Laboratory data

formula & method & unit cell volume [Å³] \\
\hline
Yb4As2O (I4/mmm, Z = 2) & experiment & 321.3 \\
K (Im-3m, 2 atoms per cell, 66 K, diffraction) & experiment & 143.5 \\
Nb3ClO7 (Pnma, Z = 4, 293 K, diffraction) & experiment & 650.8 \\
C10H8MnN6O4S2 (P-1, 31 atoms per cell, 293 K, diffraction) & experiment & 365.9 \\
Po (α, simple cubic, Pm-3m, 1 atom, 293 K) & experiment & 37.43 \\
LaFeO3 (Pnma, 20 atoms per cell, powder XRD) & experiment & 241.8 \\
CrGa4 (PtHg4 type, Im-3m, 10 atoms per cell) & experiment & 179.4 \\
Co2NbGa (Fm-3m, Z = 4) & experiment & 210.6 \\
NiH2O2 (P-3m1, Z = 1, 293 K, diffraction) & experiment & 39 \\
CoAg3(CN)6 (P-31m, 16 atoms per cell, 300 K, neutron powder diffraction) & experiment & 304.7 \\
ZnSe2O5 (Pbcn, Z = 4, X-ray diffraction) & experiment & 429.4 \\
Rh7Pb3O15 (P63/mcm, Z = 4, diffraction) & experiment & 1229 \\